Simulation summary

Crystal; Space group; Case; Functional; Result; expt.
Sr3Ca; P4/mmm; -; r²SCAN; "E_coh 1.85 eV per atom; crystal density 2.36 g/cm³"; -
Zr2O; P312; -; r²SCAN; density of states at the Fermi level 0.39 per eV per atom; -
Eu2In(001) surface; Pnma; outermost layer Eu, subsurface In; r²SCAN; Eu surface-atom displacement along the outward normal, referenced to the slab center 0.02 Å; -
DyNi(SO4)(OH)3; Pnma; -; r2SCAN+U; atomic volume 10.0 Å^3/atom; volume 9.89 Å³/atom (293 K, diffraction)
Pb6Se5; C2/m; -; HSE06; theoretical band gap 0.00 eV; -
Ni8RhIr2; C2/m; -; r2SCAN + spin-orbit coupling; spin-only magnetisation 0.78 T; -
H4PbNCl3; R3; -; PBEsol; formation energy -0.85 eV per atom; -
Mg2Pd3Sn2; R3m; -; r²SCAN; "G 37.1 GPa; E-modulus 99.4 GPa; Poisson's ratio (μ) 0.34; crystal density 7.80 g/cm³; K 103 GPa; AU 0.90"; -
Ho2Ni2Cd3; Cmmm; -; Meep, on r2SCAN; "image contrast of the mask's dense lines 93.8 %; two-pitch best-focus delta of the mask 17.1 nm"; -
Sr2Co3O8; P-1; -; r2SCAN+U; "G 49.3 GPa; E-modulus 132 GPa; Poisson's ratio (μ) 0.34; crystal density 5.10 g/cm³; K 131 GPa; AU 2.2"; -
PtCuGa; P3m1; -; r²SCAN; bulk modulus 137 GPa; -
Al6N5P; P31m; (0001) in-plane biaxial strain of +2.4%; r²SCAN; atomic volume 12.1 Å^3/atom; -